Simulation summary

CeSF (cerium fluorosulfide) (P6$_3$/mmc); DFT-LDA; electronic density of states near the Fermi level (within about 0.2 eV): 3.680 states/eV per atom; spin polarization near the Fermi level: 95.71 %; largest single-site spin moment (m$_{max}$): 0.888 μB
Pd2Cd (P63/mmc); r2SCAN meta-GGA; electronic density of states near the Fermi level (within about 0.2 eV): 0.302 states/eV per atom
AlYCd (P6$_3$/mmc); DFT (PBEsol); electronic density of states near the Fermi level (within about 0.2 eV): 0.699 states/eV per atom; isotropic shear modulus μ (Hill approximation): 47.03 GPa; Hill-averaged Young's modulus: 115.9 GPa; stiffness matrix element C11: 149.3 GPa; stiffness matrix element C12: 46.33 GPa; stiffness matrix element C13: 47.74 GPa
Ge$_7$C (P$\bar{4}$3m); SCAN; electronic density of states near the Fermi level (within about 0.2 eV): 0.083 states/eV per atom
ThCr2Si2-type HoFe2Si2; r2SCAN meta-GGA (remark: doubtful: it relaxed to a cell whose proportions differ from the given one's by over 8%); electronic density of states near the Fermi level (within about 0.2 eV): 0.365 states/eV per atom; spin polarization near the Fermi level: -12.30 %; largest single-site spin moment (m$_{max}$): 3.988 μB
Ni$_6$RhMn (Fmmm); r2SCAN meta-GGA; electronic density of states near the Fermi level (within about 0.2 eV): 0.786 states/eV per atom; spin polarization near the Fermi level: -54.31 %; largest single-site spin moment (m$_{max}$): 3.646 μB
Co (Im-3m); DFT (PBEsol); electronic density of states near the Fermi level (within about 0.2 eV): 1.483 states/eV per atom; average Fermi velocity: 3.213 10⁵ m/s; spin polarization near the Fermi level: -80.03 %; largest single-site spin moment (m$_{max}$): 1.778 μB; total-energy difference E − E_Pm$\bar{3}$n: 2.89 meV atom⁻¹; vs measured: Co (Im-3m): ordered moment = 1.7 μB (film, for Co)
Pd5Sn (C2/m); WC; electronic density of states near the Fermi level (within about 0.2 eV): 0.623 states/eV per atom
W$_5$Ti$_3$ (Im$\bar{3}$m); HSE03+SOC; electronic density of states near the Fermi level (within about 0.2 eV): 1.179 states/eV per atom
AgAu2InSn2 (P-4m2); DFT-LDA; electronic density of states near the Fermi level (within about 0.2 eV): 0.333 states/eV per atom
YPd5Al2 (I4/mmm); SG4; electronic density of states near the Fermi level (within about 0.2 eV): 0.264 states/eV per atom
Ir$_2$NbHfCa (I$\bar{4}$m2); DFT (PBEsol); electronic density of states near the Fermi level (within about 0.2 eV): 0.561 states/eV per atom; isotropic shear modulus μ (Hill approximation): 46.10 GPa; Hill-averaged Young's modulus: 125.2 GPa; stiffness matrix element C11: 202.4 GPa; stiffness matrix element C12: 121.7 GPa; stiffness matrix element C13: 115.6 GPa